Calculated properties

Ti8Sn2C3N3 in P-3m1 by DFT (r2SCAN) -> interband ε2 (3 eV) 12, interband ε2 (5 eV) 10
Zr2IrAl3 in R-3m, (01-15) face by DFT (r2SCAN) -> work function 3.98 eV
Na4CuAgAs2 in C2/m by DFT (r2SCAN) -> energy of formation -0.47 eV/atom
MoRuIrO6 in P3m1, -1% biaxial strain in the (0001) plane by DFT (r2SCAN) -> lowest optical phonon at the zone centre (negative if imaginary) 153.2 cm⁻¹
TeSe in I4/mmm, (112) face, top layer TeSe, then TeSe by r2SCAN+rVV10 -> work function 4.93 eV
InZr2N3 in P-3m1 by DFT (r2SCAN) -> density 6.50 g/cm³, energy above competing phases 146 meV/atom, cohesive energy 5.96 eV/atom
Y4TeS3 in P6_3/mmc by DFT (r2SCAN) -> mean Bader charge (Y) 1.69 e, mean Bader charge (Te) -1.46 e, mean Bader charge (S) -1.76 e
Sn3Te2S in Immm by r2SCAN+rVV10 -> bulk modulus 50 GPa
MnFeSn4 in I422 by DFT (r2SCAN) (remark: metallic, and in good metals electrons carry most of the heat) -> bulk over shear modulus 1.32, longitudinal sound speed 4.09 km/s, transverse sound speed 2.51 km/s, mean sound speed 2.77 km/s, Debye temperature 304 K, minimum lattice thermal conductivity 0.69 W/(m K)
Zr8MnGa2 in Immm by DFT (r2SCAN) -> plasma frequency 1.96 eV, rms Fermi velocity 2.13 ×10⁵ m/s, resistivity times mean free path 29.9 ×10⁻¹⁶ Ω m², lowest plasma frequency 1.67 eV, highest plasma frequency 2.19 eV, resistivity times mean free path along best axis 27.0 ×10⁻¹⁶ Ω m²
Rh5Zn4Si in P4/mmm by DFT (r2SCAN) -> states at the Fermi level per eV per atom of its element (Rh 4d) 0.45, states at the Fermi level per eV per atom of its element (Zn 3d) 0.016, states at the Fermi level per eV per atom of its element (Si 3p) 0.11
PdSnSe3 in C2/m, electron carriers by HSE06+SOC -> Seebeck coefficient at 900 K (doping 1e+18 per cm³) -604 μV/K, Seebeck coefficient at 900 K (doping 1e+19 per cm³) -407 μV/K, Seebeck coefficient at 900 K (doping 1e+20 per cm³) -222 μV/K, Seebeck coefficient at 900 K (doping 1e+21 per cm³) -104 μV/K
Ag2PbF4 in I4_1/amd by DFT (r2SCAN) -> calculated band gap 2.58 eV
Y2Ge2O7 in P-1 by DFT (r2SCAN) -> distance to the next valence band 0.05 eV
spinel CdRh2O4 by DFT (r2SCAN) -> bulk over shear modulus 4.30, longitudinal sound speed 5.76 km/s, transverse sound speed 2.43 km/s, mean sound speed 2.74 km/s, Debye temperature 355 K, minimum lattice thermal conductivity 1.1 W/(m K)
ZrSe3 in Cmcm, under 1 GPa by GFN1-xTB (tight binding) -> volume 21.1 Å³/atom; vs observed: ZrSe3 (P21/m) at ambient pressure: volume 23.89 Å³/atom (diffraction)
cubic GaN, holes by HSE06+SOC -> Seebeck coefficient at 300 K (doping 1e+18 per cm³) 626 μV/K, Seebeck coefficient at 300 K (doping 1e+19 per cm³) 428 μV/K, Seebeck coefficient at 300 K (doping 1e+20 per cm³) 236 μV/K, Seebeck coefficient at 300 K (doping 1e+21 per cm³) 79 μV/K
rock-salt PbSe in Fm-3m, Pb interstitial, under the most favorable growth conditions for the defect by r2SCAN+rVV10 with HSE06 band edges (remark: further charges may be stable) -> formation energy with Fermi level in mid gap 1.91 eV
AsPO4 in P2_1/m by r2SCAN+rVV10 shifted to the HSE06 gap -> refractive index at 589 nm (at 33° from c) 1.75, refractive index at 589 nm (at 35° from a) 1.84, refractive index at 589 nm (along b) 1.93
Sr2YCoO6 in I4/mmm by r2SCAN+U -> mean Bader basin volume (Sr) 16.6 Å³, mean Bader basin volume (Y) 11.3 Å³, mean Bader basin volume (Co) 6.2 Å³, mean Bader basin volume (O) 13.1 Å³
Hg4Se3S in P-4m2, (114) surface by r2SCAN+rVV10 -> surface energy 0.32 J/m2
TiMnSi in P-62m by DFT (r2SCAN) -> magnetisation 0.67 T, spin polarisation at Fermi level 29 %
Sr2Pt4Ga3Ge in P-4m2 by DFT (r2SCAN) -> interband ε2 (0.5 eV) 97, interband ε2 (0.75 eV) 46, interband ε2 (1 eV) 34, interband ε2 (1.25 eV) 33, interband ε2 (1.5 eV) 20, interband ε2 (2 eV) 16
CoRuZnGa in I-4m2 by DFT (r2SCAN) -> resistivity times mean free path along worst axis 14.3 ×10⁻¹⁶ Ω m²
tetradymite-type Sb2SeTe2, +6.75% [1-100]/[0001] shear strain by r2SCAN+D3(BJ) -> lowest optical phonon at the zone centre (negative if imaginary) 42.74 cm⁻¹
FeRhPd2 in P4/mmm, UUD spin structure by DFT (r2SCAN) -> density of states within about 0.4 eV of the Fermi level 0.961 states/eV per atom, spin polarisation near the Fermi level -2.48 %, largest spin moment on one atom 3.499 μB
CoTi6N3 in P2_1/m by DFT (r2SCAN) -> resistivity times mean free path along worst axis 48.7 ×10⁻¹⁶ Ω m²
BaY2TiN4 in Cmcm by DFT (r2SCAN) -> calculated least direct gap 1.80 eV
V2FeB2 in P4/mbm, (221) face by DFT (r2SCAN) -> surface energy 3.70 J/m2
Rb2CuTaTe4 in Fddd by HSE06 with spin-orbit coupling -> band gap by HSE06 with spin-orbit coupling 1.99 eV, inversion energy by HSE06 (negative if inverted) 2.10 eV
CeNiGa in Pnma by DFT (r2SCAN) -> states at the Fermi level 1.18 per eV per atom
KBeP in C2/m by DFT (r2SCAN) -> mean electron mass 0.98 m_e